Task: estimate the PBEsol+DMFT result for RhGa2O6 in Pnnm, #58.
Answer: electronic heat capacity coefficient γ 25.632 mJ/(mol K²)

Q: What does DFT-r2SCAN give for La3PdAl3Ge2 in P-62m, #189?
A: The energy above hull is 51 meV/atom, the cohesive energy is 4.63 eV/atom, the states at Fermi level is 0.46 per eV per atom, the unenhanced Sommerfeld coefficient is 9.72 mJ/(mol K²) and the density is 6.05 g/cm³.

Q: What does PBEsol+DMFT give for CoNiAgCu in Pmm2, #25?
A: The electronic heat capacity coefficient γ is 113.76 mJ/(mol K²).

Q: What does DFT-r2SCAN give for SrPt2In2 in P21/m, #11?
A: The energy above hull is 0.0 meV/atom, the cohesive energy is 4.40 eV/atom, the states at Fermi level is 0.45 per eV per atom, the unenhanced Sommerfeld coefficient is 5.35 mJ/(mol K²), the density is 10.02 g/cm³ and the formation energy with spin-orbit coupling is -0.781 eV/atom.

Q: What does r²SCAN+rVV10 give for Y3Sn5Bi2 in Cmmm, #65?
A: The energy above hull is 93 meV/atom, the cohesive energy is 4.12 eV/atom, the states at Fermi level is 0.42 per eV per atom, the unenhanced Sommerfeld coefficient is 9.8 mJ/(mol K²), the density is 7.90 g/cm³ and the formation energy with spin-orbit coupling is -0.563 eV/atom.

Task: estimate the DFT-r2SCAN result for Zr3Cu4 in I4/mmm, #139.
Answer: energy above hull 54 meV/atom, cohesive energy 4.79 eV/atom, states at Fermi level 0.38 per eV per atom, unenhanced Sommerfeld coefficient 6.30 mJ/(mol K²) and density 7.61 g/cm³

Task: estimate the r²SCAN+rVV10 result for Ba5PuS6 in C2/m, #12.
Answer: energy above hull 55 meV/atom, cohesive energy 5.12 eV/atom, states at Fermi level 0.47 per eV per atom, unenhanced Sommerfeld coefficient 13.3 mJ/(mol K²), density 5.06 g/cm³ and formation energy with spin-orbit coupling -2.336 eV/atom

Task: estimate the r²SCAN+U+rVV10, harmonic, at constant volume result for alpha-MoO3 in Pnma.
Answer: harmonic heat capacity at 298 K by r2SCAN+U 71.6 J/(mol K)
When MoO3 (Pnma) is measured, the heat capacity is 75 J/(mol K) (orthorhombic, 298 K).

Q: What does r²SCAN+rVV10 give for a-ZrLaMgHfON (13.5 at.% Zr, 12.3 at.% La, 9.5 at.% Mg, 4.4 at.% Hf, 53 at.% O and 7.2 at.% N) (remark: a learned potential made the glass)?
A: The vibrational entropy at 300 K is 2.54 k_B per atom and the zero-point energy is 62.6 meV/atom.

Task: estimate the DFT-r2SCAN result for Sc3RuB7 in Cmcm, #63.
Answer: energy above hull 23 meV/atom, cohesive energy 6.44 eV/atom, states at Fermi level 0.28 per eV per atom, unenhanced Sommerfeld coefficient 7.3 mJ/(mol K²) and density 4.63 g/cm³

Task: estimate the r²SCAN, harmonic, at constant volume result for YNbN2 in P63/mmc, #194.
Answer: harmonic heat capacity at 298 K by r2SCAN 75.2 J/(mol K)

Task: estimate the PBEsol+DMFT result for V2Fe3S4 in Cm, #8.
Answer: electronic heat capacity coefficient γ 61.308 mJ/(mol K²)

Q: What does r²SCAN+rVV10 give for Y2In3PaTe6 in C2/m, #12?
A: The energy above hull is 79 meV/atom, the cohesive energy is 4.17 eV/atom, the states at Fermi level is 0.26 per eV per atom, the unenhanced Sommerfeld coefficient is 7.3 mJ/(mol K²), the density is 6.27 g/cm³ and the formation energy with spin-orbit coupling is -0.945 eV/atom.

Q: What does DFT-r2SCAN give for AgAu3In in P21/m, #11?
A: The energy above hull is 40 meV/atom, the cohesive energy is 3.22 eV/atom, the states at Fermi level is 0.28 per eV per atom, the unenhanced Sommerfeld coefficient is 3.30 mJ/(mol K²), the density is 14.8 g/cm³ and the formation energy with spin-orbit coupling is -0.110 eV/atom.

Q: What does DFT-r2SCAN give for K2PaOs3O12 in R-3m, #166?
A: The energy above hull is 63 meV/atom, the cohesive energy is 5.49 eV/atom, the states at Fermi level is 0.37 per eV per atom, the unenhanced Sommerfeld coefficient is 15.7 mJ/(mol K²), the density is 6.40 g/cm³ and the formation energy with spin-orbit coupling is -1.811 eV/atom.

Task: estimate the r²SCAN+rVV10 result for KPrTe2 in R-3m, #166.
Answer: isochoric heat capacity (50 K) 54.0 J/(mol K), isochoric heat capacity (100 K) 83.6 J/(mol K), isochoric heat capacity (200 K) 95.2 J/(mol K), isochoric heat capacity (298 K) 97.6 J/(mol K), isochoric heat capacity (600 K) 99.2 J/(mol K) and isochoric heat capacity (1000 K) 99.6 J/(mol K)

Task: estimate the PBEsol+DMFT result for CaVO2H in P4/mmm, #123 (remark: not the ground state).
Answer: electronic heat capacity coefficient γ 23.715 mJ/(mol K²)

Q: What does DFT-r2SCAN give for hexagonal FeGe?
A: The energy above hull is 58 meV/atom, the cohesive energy is 4.26 eV/atom, the states at Fermi level is 0.64 per eV per atom, the unenhanced Sommerfeld coefficient is 3.02 mJ/(mol K²) and the density is 7.27 g/cm³.
In experiments on FeGe (P213), the Sommerfeld coefficient is 10.6 mJ/(mol K²) (at low temperatures, from the heat capacity, on single crystals).

Q: What does DFT-r2SCAN give for BaNi2Ge in R-3m, #166?
A: The energy above hull is 36 meV/atom, the cohesive energy is 4.18 eV/atom, the states at Fermi level is 0.71 per eV per atom, the unenhanced Sommerfeld coefficient is 6.68 mJ/(mol K²) and the density is 6.64 g/cm³.

Q: What does DFT-r2SCAN give for Y2PtZn in Fm-3m, #225?
A: The energy above hull is 41 meV/atom, the cohesive energy is 4.69 eV/atom, the states at Fermi level is 0.45 per eV per atom, the unenhanced Sommerfeld coefficient is 4.28 mJ/(mol K²), the density is 8.39 g/cm³ and the formation energy with spin-orbit coupling is -0.835 eV/atom.

Task: estimate the DFT-r2SCAN result for Ni4Rh3B4 in Immm.
Answer: energy above hull 94 meV/atom, cohesive energy 5.67 eV/atom, states at Fermi level 0.54 per eV per atom, unenhanced Sommerfeld coefficient 13.9 mJ/(mol K²) and density 9.24 g/cm³

Task: estimate the DFT-r2SCAN result for NbFe6Ge6 in P6/mmm, #191.
Answer: vibrational entropy (50 K) 21 J/(mol K), vibrational entropy (100 K) 103 J/(mol K), vibrational entropy (200 K) 264 J/(mol K), vibrational entropy (298 K) 380 J/(mol K), vibrational entropy (600 K) 597 J/(mol K) and vibrational entropy (1000 K) 760 J/(mol K)

Task: estimate the DFT-r2SCAN result for Ba2SrGe2 in C2/c, #15.
Answer: energy above hull 65 meV/atom, cohesive energy 3.35 eV/atom, states at Fermi level 0.07 per eV per atom, unenhanced Sommerfeld coefficient 0.90 mJ/(mol K²) and density 4.53 g/cm³

Q: What does DFT-r2SCAN give for BiScNbO6 in P42nm?
A: The energy above hull is 92 meV/atom, the cohesive energy is 5.83 eV/atom, the states at Fermi level is 0.18 per eV per atom, the unenhanced Sommerfeld coefficient is 3.78 mJ/(mol K²), the density is 6.33 g/cm³ and the formation energy with spin-orbit coupling is -2.461 eV/atom.

Q: What does PET-OMAD-S (machine-learned potential) give for cubic TiAl3?
A: The mean linear thermal expansion coefficient at 300 K is 10.67 10⁻⁶/K, the mean Grüneisen parameter at 300 K is 1.307, the heat capacity at constant pressure at 300 K is 89.88 J/(mol K) and the entropy at 298.15 K is 94.60 J/(mol K).
As measured, TiAl3 (I4/mmm) has a linear thermal expansion coefficient of 14 10⁻⁶/K. As measured, TiAl3 (γ, I4/mmm) has a standard entropy of 94.6 J/(mol K) (298 K). As measured, TiAl3 (I4/mmm) has a heat capacity of 98.38 J/(mol K) (298 K).

Q: What does harmonic phonons (r²SCAN+U, with PBEsol+U's Born charges) give for Fe2O3 in C2/m (element: Fe)?
A: The ratio of the lowest phonon gap's upper edge to its lower (1 if there is no gap) by r2SCAN+U is 1.04, the zero-point energy by r2SCAN+U is 68.1 meV per atom, the vibrational entropy at 298 K by r2SCAN+U is 89.0 J/(mol K), the harmonic heat capacity at 298 K by r2SCAN+U is 94.5 J/(mol K), the mean frequency of Fe's vibrations by r2SCAN+U is 256 cm⁻¹ and the mean force constant of Fe by r2SCAN+U is 280 N/m.
Experimentally, Fe2O3 (R-3c) has a standard entropy of 87.4 J/(mol K) (298.15 K, evaluated compilation). Experimentally, Fe2O3 (haematite, R-3c) has a heat capacity of 103.85 J/(mol K) (298 K).

Task: estimate the PBEsol+DMFT result for LaCo2P2 in P4/nmm, #129.
Answer: electronic heat capacity coefficient γ 20.665 mJ/(mol K²)
When LaCo2P2 (I4/mmm) is measured, the Sommerfeld coefficient is 19 mJ/(mol K²) (single crystal, C/T vs T^2 plot).

Task: estimate the PBEsol+DMFT result for Mg2CrMoN4 in P-3m1 (2 + 2 superlattice).
Answer: electronic heat capacity coefficient γ 1.800 mJ/(mol K²)

Q: What does PBEsol+DMFT give for CsCl-type TiRu?
A: The electronic heat capacity coefficient γ is 1.286 mJ/(mol K²).

Q: What does DFT-r2SCAN give for CaMg6Ga in Amm2, #38?
A: The energy above hull is 116 meV/atom, the cohesive energy is 1.93 eV/atom, the states at Fermi level is 0.41 per eV per atom, the unenhanced Sommerfeld coefficient is 7.76 mJ/(mol K²) and the density is 2.27 g/cm³.

Q: What does DFT-r2SCAN give for K2Ag2GeS4 in Fddd, #70?
A: The vibrational entropy (50 K) is 64.8 J/(mol K), the vibrational entropy (100 K) is 146.7 J/(mol K), the vibrational entropy (200 K) is 266.4 J/(mol K), the vibrational entropy (298 K) is 346.5 J/(mol K), the vibrational entropy (600 K) is 497.7 J/(mol K) and the vibrational entropy (1000 K) is 611.1 J/(mol K).

Task: estimate the r²SCAN+U result for Sr3MnSb2O9 in P-3m1, #164.
Answer: energy above hull 26 meV/atom, states at Fermi level 0.016 per eV per atom, unenhanced Sommerfeld coefficient 0.6 mJ/(mol K²), density 5.94 g/cm³ and formation energy with spin-orbit coupling -2.462 eV/atom